Calculated properties

Crystal, Symmetry, System, Theory, Remark, Result, experiment
Sr3PtAl3Ge2, P-62m, -, r²SCAN, -, reflectance dip wavelength 420 nm; reflectance at the dip 43 %, -
(110) ZnAl3 surface, P4/mmm, thickness t = 10.0 Å, WC, -, WF 4.40 eV, -
Fr2TlTaO4, Imm2, -, HSE, -, calculated min. direct gap 5.05 eV; calculated fundamental gap including spin–orbit effects 4.54 eV; calculated Eg^dir (with SOC) 4.91 eV, -
Sr2TiReO6, I4/m, -, r²SCAN, -, G 92 GPa; Young's modulus of elasticity 238 GPa, -
RaIF, P4/nmm, -, r2SCAN+rVV10, -, G 17.1 GPa; Young's modulus of elasticity 44.1 GPa; Poisson's ratio σ 0.29; density 6.75 g cm⁻³; K 34.4 GPa; elastic anisotropy (universal index) 0.62, -
amorphous Sn52Ge28W20 oxide, -, -, r2SCAN+rVV10, a learned potential made the glass; this method failed its lab check; its conductivities tend to be low, "thermal conductivity (Allen-Feldman, 100 K) 0.341 W/m·K; thermal conductivity (Allen-Feldman, 150 K) 0.445 W/m·K; thermal conductivity (Allen-Feldman, 200 K) 0.514 W/m·K; thermal conductivity (Allen-Feldman, 250 K) 0.564 W/m·K; thermal conductivity (Allen-Feldman, 400 K) 0.647 W/m·K; thermal conductivity (Allen-Feldman, 500 K) 0.674 W/m·K", -
calcium chromate(VI), I4_1/amd, "(100) slab, top layer O, then CaCrO2", r²SCAN, -, calculated band gap at the surface 2.42 eV, -
TiPt9Al2, P4/mmm, -, r²SCAN, -, σ_abs/V for a small spherical nanoparticle in water at λ = 400–700 nm 8.6 μm²/μm³; σ_abs/V for a small spherical nanoparticle in water at λ = 700–1350 nm 2.9 μm²/μm³, -
C14H23NO2, P-1, -, r2SCAN+rVV10, -, C 2p PDOS per atom integrated over occupied states 2.9; normalized first moment of the occupied C 2p projected density of states about the VBM -4.26 eV; H 1s PDOS per atom integrated over occupied states 0.7; normalized first moment of the occupied H 1s projected density of states about the VBM -4.93 eV; O 2p PDOS per atom integrated over occupied states 4.7; normalized first moment of the occupied O 2p projected density of states about the VBM -2.41 eV, -
EuIr2Ga8, Pbam, -, r²SCAN, -, ⟨q_Bader⟩(Eu) 1.27 e; ⟨q_Bader⟩(Ir) -1.41 e; ⟨q_Bader⟩(Ga) 0.19 e, -
TiTa3SSe7, Pm, -, OFR2, -, calculated band gap 0.00 eV, -
Tl2AgCuCl6, I4/mmm, -, r2SCAN+U+rVV10, -, N(EF) including spin-orbit coupling 0.16 per eV per atom, -
CdAsP, P4_12_12, "temperature: 600, bands: hse06, carriers: electrons, doping: 19", phonons at Γ and the response to a field (r2SCAN), -, low-frequency dielectric constant used as input to AMSET 11.3; effective polar phonon frequency in energy units 21 meV, -
AcNiZn2, Cmcm, -, r²SCAN, -, Zn 3d PDOS per atom integrated over occupied states 9.9; centre of gravity of the occupied Zn 3d states with respect to the Fermi energy -7.33 eV, -
Dion–Jacobson perovskite RbSr2Nb3O10, -, -, r²SCAN, -, mean atoms-in-molecules (AIM) basin volume for Rb 28.3 Å3; mean atoms-in-molecules (AIM) basin volume for Sr 15.8 Å3; mean atoms-in-molecules (AIM) basin volume for Nb 9.2 Å3; mean atoms-in-molecules (AIM) basin volume for O 14.8 Å3, -
P6_3/mmc BN(0001)/Fm-3m K2PdCl6(111) stack, -, -, r2SCAN+rVV10 with HSE06 band edges, -, ΔEv (BN relative to K2PdCl6) 0.461 eV; ΔEc (BN relative to K2PdCl6) 3.84 eV, -
pyrochlore dysprosium stannate, -, -, r²SCAN, -, ΔHf -2.87 eV atom⁻¹, formation enthalpy -3072 kJ/mol (drop solution calorimetry with the oxides' enthalpies)
HfTi3N2, Amm2, -, r²SCAN, -, electric field gradient Vzz at Hf 21.2 ×10²¹ V/m²; ηQ(Hf) 0.48; size of the Hf NMR quadrupolar coupling CQ 1730 MHz; highest Hf NQR frequency 362 MHz, -
"I4/mmm Ba2ZrS4(001)/Fd-3m Si(100) stack, lattice match 3", -, -, r2SCAN+rVV10 with HSE06 band edges, -, ΔEv (Ba2ZrS4 relative to Si) -1.60 eV; ΔEc (Ba2ZrS4 relative to Si) -1.35 eV, -
Mg2In2Se4S, P-3m1, -, HSE, -, calculated band gap 1.62 eV, -
"a-N-Si (42.9 at.% Si, balance N)", -, "K in an interstitial position, arithmetic mean over sites", r²SCAN, the same calculation in HSE06 failed its lab check in oxides; a learned potential made the glass, (1+/0) charge transition level above the VBM 1.98 eV, -
chalcopyrite magnesium germanium diarsenide, -, holes, HSE06 + SOC, -, maximum power factor divided by relaxation time at 300 K 7.8 ×10¹⁰ W/(m K² s); maximum power factor divided by relaxation time at 600 K 26 ×10¹⁰ W/(m K² s); maximum power factor divided by relaxation time at 900 K 47 ×10¹⁰ W/(m K² s), -
Y2Co7, R-3m, -, r2SCAN + SOC, -, magnetic anisotropy constant K 2.72 MJ/m³; magnetic anisotropy energy (MAE) 0.31 meV per magnetic atom; μ₀H_a 7.5 T; magnetic hardness parameter κ 2.01; theoretical maximum energy product 168 kJ/m³; spin part of the magnetisation 0.92 T, Y2Co7 (phase not stated): saturation moment per atom 0.822 μB
SrIn2Se4, Fddd, "(010) surface, ending in half a plane of Sr over Se, from the bulk band edges", r2SCAN+rVV10, -, surface electron affinity χ 2.59 eV, -
germanium diphosphide, Pa-3, -, r²SCAN, -, plasma energy ħω_p 4.75 eV; Fermi velocity vF (rms) 8.42 ×10⁵ m/s; bulk resistivity × electron mean free path 18.9 ×10⁻¹⁶ Ω m², -
Si2Se3S, Cm, P on Si's site, r2SCAN+rVV10 with HSE06 band edges, -, 300 K emission peak width (FWHM) for capture of a CBM electron by the +1 charge state 0.37 eV, -
VAg3Au12, P4/mmm, -, r²SCAN, -, V spin moment magnitude (with SOC) 2.57 μ_B, -
bartelkeite (PbFeGe3O7(OH)2·H2O), -, absolute temperature 300 K, r2SCAN+U, -, frequency ω at which the normalized cumulative κL of 100 nm grains reaches 50% 60 cm^-1, -
K2ErSbTe4, P2/m, -, r2SCAN+rVV10 shifted to the HSE06 gap, 4f levels left out, calculated excess of the optical onset over the energy gap 0.17 eV; direct absorption onset at α = 10 μm⁻¹ 2.26 eV; α_dir(589 nm) 2.0 per μm; ideal solar cell efficiency for a 0.5 μm thick absorber with direct absorption only 22.4 %, -
Ag2CdZn3Ga2S8, P1, -, r2SCAN shifted to the HSE06 gap, -, principal refractive index at 589 nm approximately along b* 2.46; index of refraction at 589 nm for light polarized 8° from the c-axis 2.46; principal refractive index at 589 nm (5° from a) 2.48, -
wolframite-type indium orthovanadate, -, +1% equibiaxial strain in (100), GGA-PBEsol, -, cell volume per atom 11.1 Å³ per atom, unstrained InVO4 (Cmcm): volume 13.53 Å³/atom (diffraction)
RbCdBiBr6, P312, -, GGA-PBEsol, -, B0 11 GPa, -